* Cl$_6$GaLiPb$_2$ (R3): r²SCAN + spin-orbit coupling r²SCAN energy gap with spin-orbit interaction 2.34 eV
* MnMo$_3$ (Pm-3n): r²SCAN absorption cross section per particle volume (C$_{abs}$/V) for a small sphere immersed in water, 400 to 700 nm 9.4 μm²/μm³, absorption cross section per particle volume (C$_{abs}$/V) for a small sphere immersed in water, 700 to 1350 nm 2.6 μm²/μm³
* Ba$_3$MgNp$_2$O$_9$ (P-3m1): r²SCAN shifted to the HSE06 gap real part of the refractive index at 589 nm with the electric field perpendicular to c 2.10, index of refraction for c-polarized light (589 nm) 2.12
* F$_2$O$_4$RbSSb (Pna2$_1$): r²SCAN average electron effective mass 3.40 m₀
* Cd$_2$OSe (Pnma), (1 0 0) surface plane, 15.0 Å thin film: r²SCAN+D4 (remark: doubtful: it includes the strain energy of another functional's geometry) γ$_{surf}$ 0.61 J m-2
* PdSn3 (Cmce): r²SCAN average volume per atom 23.0 Å3/atom; vs experiment: volume 22.60 Å³/atom (diffraction)
* Ge$_3$PtSc$_3$ (C2/m): r²SCAN ε″ (interband, 3 eV) 15, ε″ (interband, 5 eV) 11
* CuLaS$_2$ (P2$_1$/c), N$_\text{S}$ defect, lattice site 4e (0.09, 0.73, 0.5), growth environment where the defect forms most readily: r²SCAN with HSE06 band edges (remark: further charges may be stable) defect formation energy at the valence band maximum (q = +1) 2.93 eV, defect formation energy at the valence band maximum (q = -1) 3.58 eV
* SrAg3Zn (P63/mmc): r²SCAN Ag 4d orbital occupancy per atom 9.9, normalized first moment of the occupied Ag 4d projected density of states about E$_F$ -4.96 eV, Zn 3d orbital occupancy per atom 10, normalized first moment of the occupied Zn 3d projected density of states about E$_F$ -7.55 eV
* Fm-3m VN(100) on Fm-3m MgO(100), fit 2: r²SCAN+rVV10 shortest film–substrate distance 2.54 Å, interface dipole potential step ΔV 0.524 eV
* LaZn11Ge (C2/m): r²SCAN main component V$_{zz}$ of the EFG tensor at La 4.20 ×10²¹ V/m², EFG asymmetry (La) 0.33, magnitude of C$_Q$(La) 20.9 MHz, maximum lanthanum nuclear quadrupole resonance (NQR) frequency 4.43 MHz, main component V$_{zz}$ of the EFG tensor at Ge -6.31 ×10²¹ V/m², EFG asymmetry (Ge) 0.21
* BiNiSn (R-3m): r²SCAN+rVV10 computed electronic band gap of a single layer 0.00 eV
* SiC(110) (F-43m)/BaTe$_3$(100) (P-42$_1$m) interface: r²SCAN+rVV10 with HSE06 band edges valence band offset ΔE$_v$ (positive if lower in BaTe$_3$) -1.02 eV, conduction band offset ΔE$_c$ (positive if lower in BaTe$_3$) -0.18 eV
* Ca$_2$MgO$_3$ (P-3m1), Na$_\text{Mg}$ defect: the study of a defect (r²SCAN, against HSE06's band edges, with one trapped carrier's self-interaction removed) defect formation energy at mid-gap under the most favorable growth conditions -1.16 eV, E$_{form}$ (lowest-energy defect site, midgap E$_F$, growth conditions favouring the defect) -1.16 eV
* As$_2$CsH$_2$O$_8$Sc (P-1): r²SCAN average electron effective mass 0.58 m₀
* MgY$_5$ (C2/m): r²SCAN Y 4d projected DOS at the Fermi level (states/eV per Y atom) 1.35